Computed values

compound	space group	case	theory	remark	result	observed
LaPtAu	Pmma	-	DFT-r2SCAN	-	states at Fermi level with spin-orbit coupling 0.42 per eV per atom	-
MoSI	#216	-	DFT-HSE06	-	computed least direct gap 1.89 eV	-
Ru3Te5	#15	-	r²SCAN+rVV10	-	formation energy -0.25 eV per atom	-
Fm-3m ScN(100) on P63mc ZnO(10-10)	-	-	r²SCAN+rVV10 with HSE06 band edges	-	valence offset (film less substrate) 1.77 eV; conduction offset (film less substrate) 0.18 eV	-
ScHSe	P-6m2	-	DFT-HSE06	-	computed band gap 1.48 eV	-
NiCo3O8	#166	evaluated at temperature T = 300 K	r²SCAN+U+rVV10	-	median free path (heat carriers) 150 nm; median speed (heat carriers) 5.1 km/s; median lifetime (heat carriers) 25 ps	-
RuNi4	#166	-	DFT-PBEsol	-	formation energy 0.11 eV per atom	-
Hf2AuSb3	#115	antimony-121 Mössbauer spectra	DFT-r2SCAN	-	mean isomer shift against InSb 0.64 mm/s	-
MnFe2Co	I4/mmm	-	DFT-r2SCAN	-	formation energy 0.04 eV per atom	-
FeAmO3	#62	-	r²SCAN+U	-	hole mass (along b) 2.1 m_e; hole mass (along a) 4.1 m_e; hole mass (along c) 4.3 m_e	-
Mn2As	#129	-	DFT-r2SCAN	-	density 6.52 g/cm³	-
Hf3Ni2Zn9	#71	(001) surface, 10.9 Å thick film	DFT-PBEsol	-	work function 3.78 eV	-
Ag3SnCl8	#21	-	r²SCAN+rVV10	-	spin polarisation of current 9 %	-
AuInTe	#156	-	DFT-HSE06	-	computed band gap 0.00 eV	-
BaLa2Hg3	#123	-	DFT-HSE06	-	formation energy -0.58 eV per atom	-
BaSr3In4	#123	-	DFT-r2SCAN	-	colour CIELAB (L*) 81; colour CIELAB (a*) 1; colour CIELAB (b*) -5; colour CIELAB (C*) 5	-
antifluorite Li2Se	Fm-3m	(110) surface, ending in Li2Se over Li2Se, from the bulk band edges	DFT-r2SCAN	-	surface ionization energy 5.49 eV	-
As2Se3	#166	(0001)-plane biaxial strain: +3.6%, cell clamped out of plane	rev-vdW-DF2	-	energy relative to the unstrained cell 23.13 meV/atom; mean in-plane stress, positive in tension 4.182 GPa	-
CaPd6Ag5	#71	-	DFT-r2SCAN	-	colour CIELAB (L*) 77; colour CIELAB (a*) 0.00; colour CIELAB (b*) 2; colour CIELAB (C*) 2	-
modified-fluorite RuO2	-	-	DFT-PBEsol	-	Poisson's ratio (Hill average) 0.280; longitudinal speed of sound in a polycrystal 8.196 km/s; transverse speed of sound in a polycrystal 4.531 km/s; elastic Debye temperature 714.1 K	RuO2 (P42/mnm): Debye temperature 650 K (calorimetric, heat capacity at 0.54-10 K)
Ag2CdSnS4	#121	antimony atom occupying a tin lattice site (Sb_Sn)	DFT-HSE06	-	transition level above valence band (+1/0) 1.09 eV; transition level below conduction band (+1/0) 0.22 eV	-
SmNi3B2	#191	-	MACE-MPA-0 (machine-learned potential)	doubtful: it relaxed to a cell whose proportions differ from the given one's by over 8%	shear modulus (Hill average) 94.01 GPa; Young's modulus (Hill average) 240.2 GPa; elastic constant C11 302.1 GPa; elastic constant C12 80.32 GPa; elastic constant C13 139.6 GPa; elastic constant C33 304.4 GPa	-
AlTe	#12	-	r²SCAN+rVV10	-	electrons per atom (filled shells, Al 3p) 1.8; electrons per atom (filled shells, Te 5s) 1.7; band centre from the valence band top (filled shells, Te 5s) -11.44 eV; electrons per atom (filled shells, Te 5p) 4.4; band centre from the valence band top (filled shells, Te 5p) -3.05 eV	-
CsUO3Cl	#11	-	DFT-r2SCAN	without LO-TO splitting	highest zone-center phonon frequency 837 cm⁻¹	-